First-principles data

Within PBEsol+DMFT at 600 K with a fixed double counting, paramagnetic, iron copper germanide (Fe2CuGe2) (space group Pmma, No. 51) is found to have a charge gap of the paramagnetic DMFT solution of 0.0 eV, a m*/m_DFT from DMFT of 2.14, a Sommerfeld coefficient γ per formula unit from DMFT of 25.5 mJ/(mol K²), a maximum DMFT instantaneous local moment √⟨m_z²⟩ of 1.98 μ_B and a long-lived local magnetic moment (DMFT) of 1.03 μ_B. When it is measured, the band gap is 0 eV (a metal, no gap) and the Sommerfeld coefficient is 25.2 mJ/(mol K²) (at a low temperature, from the heat capacity, on a polycrystal).
Rh (rhodium) was studied in PBEsol+DMFT at 600 K with a fixed double counting, paramagnetic, where its charge gap of the paramagnetic DMFT solution equals 0.0 eV, its m*/m_DFT from DMFT equals 1.21, its Sommerfeld coefficient γ per formula unit from DMFT equals 3.7 mJ/(mol K²), its instantaneous local moment (DFT+DMFT) equals 1.325 μ_B and its long-lived local magnetic moment (DMFT) equals 0.12 μ_B. Experimentally, it has a band gap of 0 eV (a metal, no gap) and a Sommerfeld coefficient of 4.9 mJ/(mol K²) (fcc).
Ti3GeC2 (space group P6_3/mmc, No. 194) was studied in PBEsol+DMFT at 600 K with a fixed double counting, paramagnetic, where its charge gap of the paramagnetic DMFT solution equals 0.0 eV, its m*/m_DFT from DMFT equals 1.11, its Sommerfeld coefficient γ per formula unit from DMFT equals 5.6 mJ/(mol K²), its maximum DMFT instantaneous local moment √⟨m_z²⟩ equals 1.55 μ_B and its largest screened local moment along one axis from paramagnetic DMFT equals 0.05 μ_B. As measured, Ti3GeC2 (P63/mmc) has a band gap of 0 eV (MAX phase, a metal, no gap) and a Sommerfeld coefficient of 6.42 mJ/(mol K²) (MAX phase, low-temperature heat capacity).
CuAl2-type dimolybdenum boride was studied in PBEsol+DMFT at 600 K with a fixed double counting, paramagnetic, where its charge gap of the paramagnetic DMFT solution equals 0.0 eV, its m*/m_DFT from DMFT equals 1.10, its Sommerfeld coefficient γ per formula unit from DMFT equals 5.5 mJ/(mol K²), its maximum DMFT instantaneous local moment √⟨m_z²⟩ equals 1.74 μ_B and its largest screened local moment along one axis from paramagnetic DMFT equals 0.09 μ_B. In the lab, it shows a band gap of 0 eV (a metal, no gap) and a Sommerfeld coefficient of 8.52 mJ/(mol K²).
zeta-Fe2N-type divanadium carbide was studied in r²SCAN+DMFT at 600 K with a fixed double counting, paramagnetic, where its charge gap of the paramagnetic DMFT solution equals 0.0 eV, its m*/m_DFT from DMFT equals 1.21, its Sommerfeld coefficient γ per formula unit from DMFT equals 3.8 mJ/(mol K²), its maximum DMFT instantaneous local moment √⟨m_z²⟩ equals 1.77 μ_B and its largest screened local moment along one axis from paramagnetic DMFT equals 0.10 μ_B. In experiments on VC0.5 (alloy, orthorhombic, Pbcn), the band gap is 0 eV (a metal, no gap) and the Sommerfeld coefficient is 2.27 mJ/(mol K²).
1T-niobium ditelluride was studied in r²SCAN+DMFT at 600 K with a fixed double counting, paramagnetic, where its charge gap of the paramagnetic DMFT solution equals 0.0 eV, its m*/m_DFT from DMFT equals 1.14, its Sommerfeld coefficient γ per formula unit from DMFT equals 5.4 mJ/(mol K²), its maximum DMFT instantaneous local moment √⟨m_z²⟩ equals 1.75 μ_B and its largest screened local moment along one axis from paramagnetic DMFT equals 0.20 μ_B. In the lab, NbTe2 (C2/m) shows a band gap of 0 eV (a metal, no gap) and a Sommerfeld coefficient of 3 mJ/(mol K²).
scandium iron carbide (Sc3FeC4) (space group Immm, No. 71) (double counting: fixed, bands: r2scan, kelvin: 600) was studied in r²SCAN+DMFT at 600 K with a fixed double counting, paramagnetic, where its charge gap of the paramagnetic DMFT solution equals 0.0 eV, its m*/m_DFT from DMFT equals 1.37, its Sommerfeld coefficient γ per formula unit from DMFT equals 9.3 mJ/(mol K²), its largest screened local moment along one axis from paramagnetic DMFT equals 0.36 μ_B and its maximum DMFT instantaneous local moment √⟨m_z²⟩ equals 1.72 μ_B. As measured, Sc3FeC4 (Immm) has a band gap of 0 eV (a metal, no gap) and a Sommerfeld coefficient of 16.96 mJ/(mol K²) (from C/T vs T^2 fit between 7 and 14 K, specific heat).
Within PBEsol+DMFT at 600 K with a fixed double counting, paramagnetic, B20 cobalt monosilicide is found to have a charge gap of the paramagnetic DMFT solution of 0.0 eV, a m*/m_DFT from DMFT of 1.31, a Sommerfeld coefficient γ per formula unit from DMFT of 1.0 mJ/(mol K²), a maximum DMFT instantaneous local moment √⟨m_z²⟩ of 1.32 μ_B and a largest screened local moment along one axis from paramagnetic DMFT of 0.09 μ_B. Experiment gives it a Sommerfeld coefficient of 1.3 mJ/(mol K²).
orthorhombic dimolybdenum carbide was studied in r²SCAN+DMFT at 600 K with a fixed double counting, paramagnetic, where its charge gap of the paramagnetic DMFT solution equals 0.0 eV, its m*/m_DFT from DMFT equals 1.11, its Sommerfeld coefficient γ per formula unit from DMFT equals 3.9 mJ/(mol K²), its maximum DMFT instantaneous local moment √⟨m_z²⟩ equals 1.74 μ_B and its largest screened local moment along one axis from paramagnetic DMFT equals 0.10 μ_B. In the lab, Mo2C (Pbcn) shows a band gap of 0 eV (a metal, no gap) and a Sommerfeld coefficient of 3.41 mJ/(mol K²) for MoC0.5 (α-Mo2C, orthorhombic, carbon ordered, low-temperature heat capacity).